Calculated properties

With DFT (r2SCAN), we obtain for LaCuZnAs2 (lanthanum copper zinc arsenide) [P3m1, trigonal] a Vzz(La) of 0.43 ×10²¹ V/m², a (Vxx − Vyy)/Vzz at the La site of 0.00, a La NQCC (absolute value) of 2.13 MHz, a highest ν_NQR(La) of 0.457 MHz, a Vzz(Cu) of 2.29 ×10²¹ V/m² and a (Vxx − Vyy)/Vzz at the Cu site of 0.00. With r2SCAN+rVV10, we obtain for RbNaCdSe2 (rubidium sodium cadmium selenide) [P3m1, trigonal] a NN Cd–Se separation of 2.64 angstrom, a NN Na–Se separation of 2.73 angstrom and a NN Rb–Se separation of 3.43 angstrom. Calculations on LaIn2AlSe6 (lanthanum indium aluminum selenide) [C2/c, monoclinic] with r2SCAN+rVV10 yield a distance to the convex hull of 103 meV/atom, a cohesive energy Ec of 4.03 eV per atom and a D_calc of 5.10 g/cm3. In experiments on FeCr2O4 (Fd-3m), the volume is 10.50 Å³/atom (diffraction). With r2SCAN+U, we obtain for tetragonal spinel ferrous chromite an average volume per atom of 10.6 Å³ per atom.